Task: estimate the r2SCAN+rVV10 result for CsGeS4Y (P2_1/m).
Answer: electron density-of-states effective mass 2.0 m₀, electron effective density of states (Nc) at 300 K 6.9e+19 cm⁻³, CB1–CB2 separation 0.33 eV, m_h* 1.2 m₀, m*_DOS,h 3.3 m₀ and N_v at 300 K 1.5e+20 cm⁻³

Task: estimate the DFT (r2SCAN) result for Ca2IrO6Sc (C2/m).
Answer: shortest Ir–O bond length 1.95 Å, shortest Sc–O bond length 2.06 Å and shortest Ca–O bond length 2.34 Å

Task: estimate the SCAN result for Cl2SSi (Pna2_1).
Answer: calculated bandgap energy 5.01 eV

Task: estimate the r2SCAN+rVV10 result for the Ta3B2(111)/BaSnO3(110) interface.
Answer: shortest interfacial contact distance 1.44 Å and potential step due to the interface dipole 0.185 eV

Task: estimate the DFT (r2SCAN) result for AsCl2Pr3S5 (Cc) (at 300 kelvin).
Answer: frequency ω at which the normalized cumulative κ_L reaches 50% 33 cm^-1 and frequency ω at which the normalized cumulative κ_L reaches 90% 92 cm^-1

Q: What does DFT (r2SCAN) give for PtTa2Ti (Ama2)?
A: The real dielectric function ε_1(633 nm) is -5.3 and the imaginary dielectric function ε_2(633 nm) is 38.

Task: estimate the DFT (r2SCAN) result for Na2O8PdSe2 (P-1).
Answer: elastic constant C24 0.6 GPa, elastic constant C25 2.8 GPa, elastic constant C26 -5.7 GPa, elastic constant C34 4.8 GPa, elastic constant C35 5.1 GPa and elastic constant C36 0.2 GPa

Q: What does DFT (r2SCAN) give for In8IrO8 (Fm-3m)?
A: The total spin moment (SOC included) is 0.85 μB per formula unit.

Task: estimate the DFT (r2SCAN) result for the NiSi/Si(100) metal-semiconductor junction, with Ba segregation.
Answer: interfacial energy γ 1.13 J/m^2

Q: What does SCAN give for NaO6ScSe2 (Pnma)?
A: The lattice parameter a is 12.721 Å, the b-axis lattice constant is 5.488 Å and the c is 8.122 Å.
In experiments on it, a = 12.807, b = 5.465, c = 8.141 Å (298 K, diffraction, on the paper's own axes).

Task: estimate the r2SCAN+rVV10 result for Bi(0001)/thortveitite-structured Sc2Si2O7(110).
Answer: metal–substrate distance 2.92 Å

Task: estimate the r2SCAN+rVV10 result for Cl3HLa2 (C2/m).
Answer: formation energy -2.08 eV per atom

Q: What does r2SCAN+rVV10 give for Bi (Pmmn)?
A: The unscreened free-carrier plasma energy ħω_p is 4.72 eV, the minimum principal-axis bare plasma energy ħω_p,min is 1.78 eV, the lowest plasmon energy is 13.57 eV, the negative of the ratio of the real to the imaginary part of the permittivity at 633 nm is 1.2, the total solar absorptance of an opaque surface is 17 % and the visible light transmission (VLT) through a 10 nm film is 14 %.

Task: estimate the HSE06 on a learned potential's paths result for Sn migration by the vacancy mechanism in SnNb2O6 (C2/c) (charge: 2, path: the easiest).
Answer: migration barrier E_m 1.26 eV

Q: What does r2SCAN with HSE06 band edges give for Li on Zn's site in BaZn2Si2O7 (Cmcm) (in the growth that favours it most) (remark: further charges may be stable)?
A: The formation energy for E_F in the middle of the band gap is 0.55 eV.

Q: What does DFT (r2SCAN) give for Co2NbSc2 (Immm)?
A: The net magnetization is 0.00 μB/atom.

Task: estimate the DFT (r2SCAN) result for BiGe3La2Pd4 (P-4m2).
Answer: width of the energy range where the principal components of Re ε differ in sign 0.00 eV and mean imaginary part of the interband dielectric function from 800 to 2500 nm 32

Q: What does r2SCAN+rVV10 give for C15H9I2N (P-1)?
A: The energy above hull (E_hull) is 260 meV per atom, the cohesive energy E_c is 5.26 eV per atom, the density is 2.31 g/cm³ and the formation enthalpy with spin-orbit coupling is 0.089 eV per atom.

Q: What does DFT (r2SCAN) give for CCrV (Fdd2)?
A: The elastic constant C11 is 368 GPa, the elastic constant C12 is 113 GPa, the elastic constant C13 is 62.8 GPa, the elastic constant C22 is 416 GPa, the elastic constant C23 is 84.4 GPa and the elastic constant C33 is 373 GPa.

Q: What does DFT (r2SCAN) give for FeRuScTa (F-43m)?
A: The net magnetization is 0.00 μB/atom.

Q: What does DFT (r2SCAN) give for Cu4NbTi (Immm)?
A: The critical temperature for superconductivity with Coulomb parameter μ* = 0.10 is 0.28 K and the critical temperature for superconductivity with Coulomb parameter μ* = 0.16 is 0.00 K.

Q: What does DFT-PBEsol give for TiN (P-62m) (on the lattice of TiO)?
A: The lowest optical phonon frequency at Γ (imaginary shown as negative) is 208.2 cm^-1.

Task: estimate the DFT (r2SCAN) result for Sc3HfCu2 (P4/mmm).
Answer: bulk modulus 86 GPa

Q: What does r2SCAN+U give for Sr5Mn3O12F (P63/m)?
A: The energy above hull (E_hull) is 4 meV per atom and the density is 4.26 g/cm³.

Q: What does r2SCAN+rVV10 give for the PbS(100)/InSe(0001) (P-6m2) interface, lattice match 2?
A: The work of separation W_sep is 0.309 J/m^2, the shortest interfacial contact distance is 3.42 Å and the potential step due to the interface dipole is -0.116 eV.

Task: estimate the r2SCAN with HSE06 band edges result for Al2O3 covered by largely disordered Re3Y, with 2 O/nm² at the interface (remark: a learned potential made the glass; doubtful).
Answer: barrier height Φ_Bp 4.807 eV

Task: estimate the hybrid DFT (HSE06) result for BaFeN2 (Cmce).
Answer: high-frequency dielectric constant ε_∞ 9.32, refr. index 3.05, n_max − n_min 0.956, optical reflectivity at photon energies below E_g 0.257 and electronic polarizability α_e 11.1 Å³ per formula unit

Task: estimate the r2SCAN+rVV10 result for the VTc(111)/CuAl2(110) interface.
Answer: work of separation W_sep 4.56 J/m^2, shortest interfacial contact distance 2.49 Å and Φ(VTc) − Φ(CuAl2) -0.254 eV

Q: What does r2SCAN+rVV10 and PBEsol+U give for CrS4Sb (C2/m)?
A: The high-frequency dielectric constant ε_∞ is 9.67, the ionic contribution to the dielectric constant is 4.77, the refr. index is 3.11, the n_max − n_min is 0.803, the optical reflectivity at photon energies below E_g is 0.264 and the electronic polarizability α_e is 22.4 Å³ per formula unit.

Task: estimate the DFT (r2SCAN) result for MgNY3 (Pm-3m) (+3% equibiaxial strain in (001)).
Answer: V/N 24.1 Å3/atom

Q: What does r2SCAN+rVV10 shifted to the HSE06 gap give for C8H7O2RbTe (P2_1/c)?
A: The refractive index in the long-wavelength limit is 1.90, the high-frequency dielectric constant ε_∞ is 3.60, the optical constant n at 589 nm is 2.01, the static electronic birefringence is 0.297, the double refraction for 589 nm light is 0.409 and the photon energy at which the direct absorption coefficient reaches 1 μm⁻¹ is 2.75 eV.

Q: What does DFT (r2SCAN) give for the (021) surface plane of Ir6LiMn (Pmmm)?
A: The surface energy per unit area is 2.10 J/m^2.